| crystal | symmetry | case | method | remark | result | lab value |
|---|---|---|---|---|---|---|
| AsBi3Se3 (001) surface | P2_1/m | top layer BiSe, then Se, from the bulk band edges | HSE | - | E_vac − E_VBM 5.08 eV | - |
| HfAlC2 | P4/mmm | - | PET-OMat-S (machine-learned potential) | - | atomic volume 11.5 Å³/atom | - |
| TiNi4Cu | F-43m | on the lattice of ScNi4Cu | r²SCAN | without LO-TO splitting | top zone-centre optical mode 404 cm⁻¹ | - |
| SrCo2GeN | Cmcm | - | r²SCAN | - | atomic volume 14.7 Å³/atom | - |
| Rb4NpPu3O12 | I4/mmm | - | r2SCAN+U | - | Np-site μ_spin magnitude (incl. SOC) 0.99 μ_B | - |
| O4SbTa | P-1 | - | r²SCAN | - | calculated minimum direct band gap 3.04 eV; calculated energy gap including spin-orbit interaction 2.93 eV | O4SbTa (Pna21): band gap = 3.7 eV (powder, diffuse reflectance) |
| La2SSb2Te | P4mm | - | r2SCAN+rVV10 | - | zz component of the Sb electric-field-gradient tensor in its principal axis system -45.0 ×10²¹ V/m²; EFG asymmetry parameter η at the Sb site 0.01; modulus of the antimony nuclear quadrupole coupling e²Qq/h 591 MHz; Sb NQR frequency ν_NQR (highest line) 177 MHz; zz component of the Te electric-field-gradient tensor in its principal axis system -5.47 ×10²¹ V/m²; EFG asymmetry parameter η at the Te site 0.00 | - |
| chromium(III) arsenate (CrAsO4) | Imma | - | r2SCAN+U | - | magnetic polarization J 0.15 T | - |
| Ba2Si | Pnma | K on Ba's site, site 4c at 0.02 0.25 0.17 | HSE | - | (0/−) CTL above the VBM 0.00 eV; (0/−) CTL below the CBM 0.30 eV | - |
| CeClFI | R3m | - | r2SCAN+rVV10 | - | heat of formation -2.95 eV per atom | - |
| Lu0.2Bi1.8Sn2O7 | Fd-3m | random alloy | r²SCAN | The cell didn't keep the structure that is given, since the atoms of one kind of site moved 0.35 Å together, so its values are those of a distorted form | avg. interatomic distance for bonded Lu–O pairs 2.48 Å; avg. interatomic distance for bonded Bi–O pairs 2.59 Å | - |
| Hf4SiN3 | P63/mmc | - | r²SCAN | - | 11 component of the elastic stiffness tensor in Voigt notation 348 GPa; 12 component of the elastic stiffness tensor in Voigt notation 149 GPa; 13 component of the elastic stiffness tensor in Voigt notation 164 GPa; 33 component of the elastic stiffness tensor in Voigt notation 368 GPa; 44 component of the elastic stiffness tensor in Voigt notation 165 GPa | - |